Q: What does r2SCAN+rVV10 give for PdSbTe4 in P2/m?
A: The CIELAB lightness L* is 89, the a* coordinate in CIELAB color space is 1, the b* is 5 and the C*_ab is 6.

Q: What does r2SCAN+rVV10 give for C15H10CdO6 in P2/c?
A: The electron effective mass along b is 5.8 mₑ, the m_e* (2° from [001]) is 6.4 mₑ and the effective electron mass at 2° to the a* axis is 12 mₑ.

Q: What does r2SCAN shifted to the HSE06 gap give for SrAl2Si2O8 (strontium aluminosilicate) in P-3c1?
A: The long-wavelength refractive index is 1.55, the optical permittivity ε_opt is 2.41, the n at 589 nm is 1.56, the birefringence in the long-wavelength limit is 0.006, the Δn at 589 nm is 0.006 and the Abbe number is 76.
As measured, SrAl2Si2O8 (C2/c) has a refractive index of 1.5741 (at 589 nm, least principal value, immersion).

Task: estimate the r2SCAN result for ZnInON in Pmc21 (at 600 K).
Answer: κ_ph 12 W/m-K, isotopically pure lattice thermal conductivity 12 W/m-K, lattice thermal conductivity at a crystallite size of 100 nm 7.2 W/m-K, lattice component of thermal diffusivity 4.2 mm²/s, constant-volume heat capacity 2.85 MJ/(m³ K) and mode-heat-capacity-weighted average anharmonic linewidth as a percentage of frequency 2.4